Computed values

DFT (r2SCAN) predicts that Co7Li (space group Im-3m) has a density of 7.99 g/cm³, a cohesive energy of 4.30 eV/atom and a states at Fermi level of 0.60 per eV per atom.
Measurements on ZnO (F-43m) find a band gap of 3.27 eV (zinc blende). GLLB-SC gives ZnO (space group F-43m) a calculated band gap of 2.2 eV.
Experimentally, HoAu4 (I4/m) has a volume of 18.48 Å³/atom (diffraction). DFT (PBE) gives HoAu4 (space group I4/m) a volume of 19 Å³/atom.
DFT (r2SCAN) gives ReCr3O8 (space group Cmmm) a largest atomic moment of 2.23 μB, a magnetisation of 0.87 T, a size of the spin polarisation at Fermi level of 100 % and a lead of parallel spins over the best other order of 26 meV per magnetic atom.
r2SCAN+rVV10 gives Li2BrCl (space group I-42d) a formation energy of -1.9 eV/atom.
DFT (r2SCAN) predicts that TaCd2Na3O6 (space group C2/m) has a formation energy of -2.1 eV/atom.
DFT (r2SCAN) gives Re2Lu5C7 (space group Cmmm) a net magnetic moment of 0.0 μB/atom.
DFT (PBEsol) predicts that Li2CuGe (space group F-43m) has a density of 4.895 g/cm³, a mean distance to the nearest neighbour of 2.547 Å, a lattice constant a of 5.883 Å and a mean distance from the Cu site to its 8 nearest neighbours of 2.547 Å.
optB88-vdW predicts that a two-dimensional crystal of ZnPTe3 (space group C2/m) (1L nanosheet) has a surface electron affinity of 4.5 eV.
r2SCAN+rVV10 with independent particles and HSE06's gap, at 589 nm predicts that VCuCs2S4 (space group Fddd) (gap: HSE06, wavelength: 589, thickness: 500) has a refractive index at 589 nm, if that lies below the direct gap of 2.42 and a birefringence at 589 nm, if that lies below the direct gap of 0.357.
DFT (r2SCAN) gives Pd6Ag2B (space group P-3m1) a shear modulus of 45 GPa and a Young's modulus of 123 GPa.
r2SCAN, from the optical spectrum gives InMg2Li2 (space group R-3m) a plasma energy of the free electrons of 5.22 eV.